With DFT-r2SCAN, we obtain for monoclinic KBiO2 (C2/c) a density of 6.09 g/cm³, an energy above competing phases of -42 meV/atom and a cohesive energy of 3.70 eV/atom.
Calculations on rhombohedral La3Pt4 (R-3) with DFT-r2SCAN yield a formation energy of -1.23 eV per atom.
Calculations on orthorhombic ordered Rb0.5Li0.5Cl (Cmcm) with a symmetry test for piezoelectricity yield a size of the longitudinal piezoelectric coefficient d along c of 0.0 pC/N, a largest coupling of a longitudinal thickness vibration of 0.0 %, a largest longitudinal piezoelectric strain coefficient of 0.0 pC/N, a largest longitudinal piezoelectric stress coefficient of 0.00 C/m², a largest transverse coefficient e31,f of a clamped film of 0.00 C/m² and a largest longitudinal piezoelectric voltage coefficient of 0 mV m/N.
With DFT-PBEsol, we obtain for orthorhombic ScTaO4 (Cmmm) a mean electronic relative permittivity of 5.354 and a long-wavelength refractive index (mean over directions) of 2.314.
Calculations on fluorite-type SrF2 with an estimate of Ce³⁺'s light (PBEsol ΔSCF and a learned potential's force constants, scaled to measurement) yield an estimated energy of Ce³⁺'s 5d-4f emission of 4.05 eV.
With DFT-PBE, we obtain for Y2In2AlN5 (Imm2) (at 9 GPa) a volume of 12.3 Å³ per atom.
Calculations on cubic Li2NiGa (F-43m) with DFT-r2SCAN yield a width of the clear window above the lowest plasmon of 0.00 eV, a width of the hyperbolic range of photon energy of 0.00 eV, a chroma C* of 9, a lightness L* of 83, a redness a* of 5 and a yellowness b* of 7.
With DFT-PBE, we obtain for triclinic Mg2Hf2Zr3O12 (P1) a volume of 11.8 Å³ per atom.
Calculations on cubic LuHgSn (F-43m) with DFT-PBEsol yield a density of 10.53 g/cm³, a mean distance to the nearest neighbour of 2.936 Å, a lattice constant a of 6.780 Å and a mean distance from the Hg site to its 8 nearest neighbours of 2.936 Å.
Calculations on rhombohedral SrZrN2 (R-3m) with r2SCAN, of the electrons alone, at long wavelengths yield a birefringence of 0.206 and a refractive index of 3.018.
With DFT-HSE06, we obtain for rhombohedral Na2BaCe2As4 (R-3m) a calculated least direct gap of 1.45 eV.
Calculations on tetragonal YAlN2 (P4/nmm) with DFT-PBEsol yield a formation energy of -1.39 eV per atom.
Calculations on monoclinic Eu3PI3 (P21/m) with the Hubbard-I limit (on PBEsol, with multiplets scaled to measurement) yield a f ion's valence in the Hubbard-I limit of 2.
Calculations on hexagonal TiS (P-6m2) with DFT (LDA) yield a lowest optical phonon at the zone centre (negative if imaginary) of 357.0 cm⁻¹.
With DFT-r2SCAN, we obtain for monoclinic GeCSi6 (Cm) a volume of 17.6 Å³ per atom.
With DFT-PBEsol, we obtain for trigonal ordered HgS0.5Se0.5 (P3m1) a lowest optical phonon at the zone centre (negative if imaginary) of 21.03 cm⁻¹.
Calculations on Na2BeSi3 (Pmma) with r2SCAN+rVV10 yield a shear modulus of 34 GPa and a Young's modulus of 81 GPa.
Calculations on NaSn2 (P6/mmm) with r2SCAN with the coupling to phonons yield a Sommerfeld coefficient γ in r2SCAN of 4.57 mJ/(mol K²).
Calculations on rhombohedral Li2Ge2Br3Cl3 (R3) with DFT-r2SCAN yield a formation energy of -1.19 eV per atom.
Experimentally, ZnS (F-43m) has a hole mass of 0.59 m_e (zincblende, 300 K). Calculations on zinc-blende ZnS (F-43m) with GLLB-SC yield a hole mass (harmonic mean over directions) of 0.409 m_e.
With r2SCAN+rVV10, we obtain for RbSnICl2 (Pnma) a volume of 34.1 Å³ per atom.
With mBJ, we obtain for triclinic GeSiS2Se2 (P1) (58% unlike-species pairs, P1 ordering) (remark: doubtful) a hole mass (harmonic mean over directions) of 0.869 m_e.
With DFT-PBEsol, we obtain for monoclinic ordered WGe0.5Si1.5 (C2/m) a shortest distance from W to its first shell of neighbours of 2.613 Å and a longest distance from W to its first shell of neighbours of 2.661 Å.
With a learned potential, quasi-harmonic to first order, on a structure that the potential relaxed and DFT didn't, we obtain for LiCu4P2 (P42/mnm) a mean linear thermal expansion at 300 K by a learned potential of 16.2 10⁻⁶/K, a mean Grüneisen parameter at 300 K by a learned potential of 1.75, a thermal pressure coefficient at 300 K by a learned potential of 4.90 MPa/K, a thermal expansion along a at 300 K by a learned potential of 6.3 10⁻⁶/K, a thermal expansion along b at 300 K by a learned potential of 6.3 10⁻⁶/K and a thermal expansion along c at 300 K by a learned potential of 36.1 10⁻⁶/K.